compound, symmetry, system, theory, remark, result, experiment
Sr₃Mo₂N₆, No. 44, at 600 K, DFT (r2SCAN), -, lattice thermal conductivity (κ_l) along [100] 4.8 W/mK; κ_ph ∥ b 2.4 W/mK; κ_L along c 2.6 W/mK, -
Al₂TeO₆, No. 136, at 300 K, DFT (r2SCAN), -, lattice thermal conductivity 33 W/mK; lattice thermal conductivity κ_l in the absence of isotopic disorder 34 W/mK; phonon thermal conductivity for a grain size of 100 nm 17 W/mK; phonon thermal diffusivity 12 mm²/s; heat capacity at constant volume (C_v) 2.82 MJ/(m³ K); heat-capacity-weighted anharmonic linewidth (% of frequency) 0.61, -
TlHgAsS3, Cmce, at 300 K, r2SCAN+rVV10, -, lattice thermal conductivity 0.49 W/mK; lattice thermal conductivity κ_l in the absence of isotopic disorder 0.49 W/mK; phonon thermal conductivity for a grain size of 100 nm 0.43 W/mK; phonon thermal diffusivity 0.31 mm²/s; heat capacity at constant volume (C_v) 1.55 MJ/(m³ K); heat-capacity-weighted anharmonic linewidth (% of frequency) 5.8, -
SrAlTaO₅, No. 15, at 600 K, DFT (r2SCAN), -, lattice thermal conductivity (κ_l) along [100] 2.6 W/mK; κ_ph ∥ b 1.8 W/mK; κ_L along c 2.6 W/mK, -
CuAuAl2O4, P-6m2, at 600 K, DFT (r2SCAN), -, lattice thermal conductivity (κ_l) along [100] 17 W/mK; κ_ph ∥ b 17 W/mK; κ_L along c 9.8 W/mK, -
CaVO₂, No. 166, at 600 K, r2SCAN+U, -, lattice thermal conductivity (κ_l) along [100] 14 W/mK; κ_ph ∥ b 14 W/mK; κ_L along c 12 W/mK, -
SbS₂, No. 12, at 300 K, r2SCAN+rVV10, -, lattice thermal conductivity 1.7 W/mK; lattice thermal conductivity κ_l in the absence of isotopic disorder 1.7 W/mK; phonon thermal conductivity for a grain size of 100 nm 1.5 W/mK; phonon thermal diffusivity 1.1 mm²/s; heat capacity at constant volume (C_v) 1.59 MJ/(m³ K); heat-capacity-weighted anharmonic linewidth (% of frequency) 6.8, -
CaBe(PO4)F, P21/c, at 300 K, DFT (r2SCAN), -, lattice thermal conductivity (κ_l) along [100] 3.1 W/mK; κ_ph ∥ b 4.3 W/mK; κ_L along c 4.4 W/mK, -
HoP₅, No. 11, at 300 K, DFT (r2SCAN), -, lattice thermal conductivity (κ_l) along [100] 6.4 W/mK; κ_ph ∥ b 9.1 W/mK; κ_L along c 7.9 W/mK, -
TlCuZrSe₃, No. 63, at 300 K, DFT (r2SCAN), -, lattice thermal conductivity 1.1 W/mK; lattice thermal conductivity κ_l in the absence of isotopic disorder 1.1 W/mK; phonon thermal conductivity for a grain size of 100 nm 0.97 W/mK; phonon thermal diffusivity 0.64 mm²/s; heat capacity at constant volume (C_v) 1.66 MJ/(m³ K); heat-capacity-weighted anharmonic linewidth (% of frequency) 5.4, thermal conductivity 0.88 W/(m K) (295 K)
hexagonal YGaO₃, No. 185, at 300 K, DFT (r2SCAN), -, lattice thermal conductivity (κ_l) along [100] 9.5 W/mK; κ_ph ∥ b 9.5 W/mK; κ_L along c 15 W/mK, -
Cu₂ScGaO₄, No. 164, at 600 K, DFT (r2SCAN), -, lattice thermal conductivity (κ_l) along [100] 6.4 W/mK; κ_ph ∥ b 6.4 W/mK; κ_L along c 9.9 W/mK, -
GaGeAsSe, No. 156, at 300 K, r2SCAN+rVV10, -, lattice thermal conductivity (κ_l) along [100] 26 W/mK; κ_ph ∥ b 26 W/mK; κ_L along c 2.2 W/mK, -
Sr₂PdSn₂O₈, No. 12, at 600 K, DFT (r2SCAN), -, lattice thermal conductivity (κ_l) along [100] 3.8 W/mK; κ_ph ∥ b 5.6 W/mK; κ_L along c 5.7 W/mK, -
SrCa₅S₆, No. 12, at 600 K, DFT (r2SCAN), -, lattice thermal conductivity 4.6 W/mK; lattice thermal conductivity κ_l in the absence of isotopic disorder 4.6 W/mK; phonon thermal conductivity for a grain size of 100 nm 3.3 W/mK; phonon thermal diffusivity 2.7 mm²/s; heat capacity at constant volume (C_v) 1.70 MJ/(m³ K); heat-capacity-weighted anharmonic linewidth (% of frequency) 2.2, -
Mn₂Ga₂S₅, No. 164, at 300 K, r2SCAN+rVV10, -, lattice thermal conductivity (κ_l) along [100] 6.6 W/mK; κ_ph ∥ b 6.6 W/mK; κ_L along c 1.2 W/mK, -
Al₂O₃, No. 12, at 600 K, DFT (r2SCAN), -, lattice thermal conductivity (κ_l) along [100] 13 W/mK; κ_ph ∥ b 15 W/mK; κ_L along c 9.7 W/mK, -
Sr3TeS2, P-3m1, at 600 K, r2SCAN+rVV10, -, lattice thermal conductivity 2.2 W/mK; lattice thermal conductivity κ_l in the absence of isotopic disorder 2.2 W/mK; phonon thermal conductivity for a grain size of 100 nm 1.7 W/mK; phonon thermal diffusivity 1.6 mm²/s; heat capacity at constant volume (C_v) 1.36 MJ/(m³ K); heat-capacity-weighted anharmonic linewidth (% of frequency) 3.1, -
olivine-type Mg₂SiS₄, -, at 600 K, DFT (r2SCAN), -, lattice thermal conductivity (κ_l) along [100] 1.8 W/mK; κ_ph ∥ b 2.3 W/mK; κ_L along c 3.4 W/mK, -
beta-Ga₂O₃, -, at 300 K, DFT (r2SCAN), -, lattice thermal conductivity 17 W/mK; lattice thermal conductivity κ_l in the absence of isotopic disorder 18 W/mK; phonon thermal conductivity for a grain size of 100 nm 9.8 W/mK; phonon thermal diffusivity 6.0 mm²/s; heat capacity at constant volume (C_v) 2.89 MJ/(m³ K); heat-capacity-weighted anharmonic linewidth (% of frequency) 1.3, thermal conductivity 21 W/(m K) (β)
MgAl2Te4, I-42m, at 300 K, r2SCAN+rVV10, -, lattice thermal conductivity 7.5 W/mK; lattice thermal conductivity κ_l in the absence of isotopic disorder 7.8 W/mK; phonon thermal conductivity for a grain size of 100 nm 4.5 W/mK; phonon thermal diffusivity 6.2 mm²/s; heat capacity at constant volume (C_v) 1.21 MJ/(m³ K); heat-capacity-weighted anharmonic linewidth (% of frequency) 0.63, -
HfS₃, No. 11, at 600 K, r2SCAN+rVV10, -, lattice thermal conductivity 5.5 W/mK; lattice thermal conductivity κ_l in the absence of isotopic disorder 5.5 W/mK; phonon thermal conductivity for a grain size of 100 nm 3.6 W/mK; phonon thermal diffusivity 2.8 mm²/s; heat capacity at constant volume (C_v) 1.96 MJ/(m³ K); heat-capacity-weighted anharmonic linewidth (% of frequency) 3.2, -
AuS, No. 12, at 600 K, r2SCAN+rVV10, -, lattice thermal conductivity 5.8 W/mK; lattice thermal conductivity κ_l in the absence of isotopic disorder 5.8 W/mK; phonon thermal conductivity for a grain size of 100 nm 4.5 W/mK; phonon thermal diffusivity 3.1 mm²/s; heat capacity at constant volume (C_v) 1.87 MJ/(m³ K); heat-capacity-weighted anharmonic linewidth (% of frequency) 1.6, -
Ba₅TeS₄, No. 12, at 600 K, r2SCAN+rVV10, -, lattice thermal conductivity (κ_l) along [100] 1.4 W/mK; κ_ph ∥ b 1.7 W/mK; κ_L along c 1.5 W/mK, -
Ag₂MnInS₄, No. 82, at 300 K, DFT (r2SCAN), "metallic, and in good metals electrons carry most of the heat; the lattice part leaves out scattering by electrons, so may be too high", lattice thermal conductivity (κ_l) along [100] 1.7 W/mK; κ_ph ∥ b 1.7 W/mK; κ_L along c 1.7 W/mK, -
alpha-ZrF₄, -, at 600 K, DFT (r2SCAN), -, lattice thermal conductivity (κ_l) along [100] 2.4 W/mK; κ_ph ∥ b 2.4 W/mK; κ_L along c 3.2 W/mK, -
Cu₃Al, No. 59, at 600 K, DFT (r2SCAN), "metallic, and in good metals electrons carry most of the heat; by r2SCAN, their part is 170 W/(m K) at 300 K; the lattice part leaves out scattering by electrons, so may be too high", lattice thermal conductivity 3.3 W/mK; lattice thermal conductivity κ_l in the absence of isotopic disorder 3.3 W/mK; phonon thermal conductivity for a grain size of 100 nm 2.8 W/mK; phonon thermal diffusivity 0.98 mm²/s; heat capacity at constant volume (C_v) 3.37 MJ/(m³ K); heat-capacity-weighted anharmonic linewidth (% of frequency) 4.2, -
K₃Tb(PO₄)₂, No. 11, at 300 K, DFT (r2SCAN), -, lattice thermal conductivity (κ_l) along [100] 1.0 W/mK; κ_L along c 1.4 W/mK, -
CuO, No. 131, at 600 K, DFT (r2SCAN), -, lattice thermal conductivity 21 W/mK; lattice thermal conductivity κ_l in the absence of isotopic disorder 22 W/mK; phonon thermal conductivity for a grain size of 100 nm 16 W/mK; phonon thermal diffusivity 5.9 mm²/s; heat capacity at constant volume (C_v) 3.61 MJ/(m³ K); heat-capacity-weighted anharmonic linewidth (% of frequency) 2.1, -
GaSiTe, R-3m, at 600 K, r2SCAN+rVV10, -, lattice thermal conductivity 10 W/mK; lattice thermal conductivity κ_l in the absence of isotopic disorder 11 W/mK; phonon thermal conductivity for a grain size of 100 nm 6.2 W/mK; phonon thermal diffusivity 6.7 mm²/s; heat capacity at constant volume (C_v) 1.52 MJ/(m³ K); heat-capacity-weighted anharmonic linewidth (% of frequency) 1.2, -
Ca₃B₂N₄, No. 58, at 300 K, DFT (r2SCAN), -, lattice thermal conductivity 1.6 W/mK; lattice thermal conductivity κ_l in the absence of isotopic disorder 1.6 W/mK; phonon thermal conductivity for a grain size of 100 nm 1.4 W/mK; phonon thermal diffusivity 0.77 mm²/s; heat capacity at constant volume (C_v) 2.06 MJ/(m³ K); heat-capacity-weighted anharmonic linewidth (% of frequency) 4.4, -
breathing pyrochlore CuInCr₄S₈, -, at 600 K, DFT (r2SCAN), -, lattice thermal conductivity 5.7 W/mK; lattice thermal conductivity κ_l in the absence of isotopic disorder 5.7 W/mK; phonon thermal conductivity for a grain size of 100 nm 3.2 W/mK; phonon thermal diffusivity 2.6 mm²/s; heat capacity at constant volume (C_v) 2.20 MJ/(m³ K); heat-capacity-weighted anharmonic linewidth (% of frequency) 1.9, -